{"compound": "Ca2Pd3Bi", "space_group": "R-3m", "method": "r²SCAN", "theoretical VBM–CBM gap [eV]": 0.00}
{"compound": "Si1 Ta2 V3", "space_group": "P6_3/mmc", "method": "r²SCAN", "V_zz(Ta) [×10²¹ V/m²]": -9.46, "tantalum electric field gradient (EFG) asymmetry parameter": 0.00, "magnitude of the Ta quadrupole coupling constant [MHz]": 725, "position of the highest-frequency peak in the tantalum NQR spectrum [MHz]": 155, "V_zz(V) [×10²¹ V/m²]": 1.04, "vanadium electric field gradient (EFG) asymmetry parameter": 0.95}
{"compound": "Br1 Li3 O1", "space_group": "P6_3/mmc", "method": "r²SCAN", "ΔE_f [eV per atom]": -1.75}
{"compound": "Ge3 Se1 Te2", "space_group": "Pmmn", "system": "positive charge carriers (holes)", "method": "r²SCAN + SOC", "remark": "The undoped crystal's own electrons and holes change the coefficient by 10 μV/K or more up to 10¹⁹ per cm³ at 600 K and up to 10²⁰ at 900 K, and the second set's often at heavier doping and lower temperature too. Those values hang on the gap, and on giving electrons and holes the same relaxation time. r2SCAN usually makes a gap too narrow. HSE06 gives these bands a gap of 0.44 eV", "thermopower at 900 K for a doping level of 1e+19 cm⁻³ [μV K⁻¹]": 126, "thermopower at 900 K for a doping level of 1e+20 cm⁻³ [μV K⁻¹]": 196, "thermopower at 900 K for a doping level of 1e+21 cm⁻³ [μV K⁻¹]": 94}
{"compound": "Pt5Cu2Ga", "space_group": "Pbam", "method": "r²SCAN", "bandwidth of hyperbolic dispersion [eV]": 0.00, "interband ε_2 averaged over 800–2500 nm": 67}
{"compound": "Ag3 Al2 La1", "space_group": "P6/mmm", "method": "r²SCAN", "magnitude of the Al quadrupole coupling constant [MHz]": 6.53, "position of the highest-frequency peak in the aluminum NQR spectrum [MHz]": 1.96}
{"compound": "As2 Fr2 Ga2 O7", "space_group": "Imm2", "method": "r²SCAN", "E_hull [meV atom⁻¹]": 0.0, "ρ_calc [g/cm^3]": 5.39, "formation energy with SOC [eV per atom]": -1.818}
{"compound": "Al1 Ca1 Ga1", "space_group": "P-6m2", "method": "r²SCAN", "reflectivity for light of wavelength 450 nm [%]": 41, "reflectivity for light of wavelength 550 nm [%]": 63, "reflectivity for light of wavelength 633 nm [%]": 68, "reflectivity for light of wavelength 650 nm [%]": 67}
{"compound": "amorphous B47Al33Si20 oxide", "method": "r²SCAN+rVV10", "remark": "a learned potential made the glass", "minimum thermal conductivity at 300 K (Cahill-Pohl model) [W/m-K]": 1.1, "Cahill minimum lattice thermal conductivity κ_min at high temperature [W/m-K]": 1.2, "longitudinal sound speed c_L [km/s]": 5.60, "transverse sound velocity [km/s]": 3.27}
{"compound": "Ag1 Al1 Se2", "space_group": "Ibam", "method": "r²SCANh", "theoretical VBM–CBM gap [eV]": 2.59, "measured": "Ag1 Al1 Se2 (I-42d): band gap = 2.7 eV (powder, diffuse reflectance)"}
{"compound": "As2 Ge1 Sn1", "space_group": "I-42d", "method": "r²SCAN", "remark": "doubtful: it relaxed to a cell whose proportions differ from the given one's by over 8%", "V/N [Å^3/atom]": 25.5}
{"compound": "Ag1 Hg1 I1 S1", "space_group": "Pmma", "method": "r²SCAN+rVV10", "average second-order on-site IFC of Ag atoms [N/m]": 41, "average second-order on-site IFC of Hg atoms [N/m]": 114, "average second-order on-site IFC of S atoms [N/m]": 143, "average second-order on-site IFC of I atoms [N/m]": 43}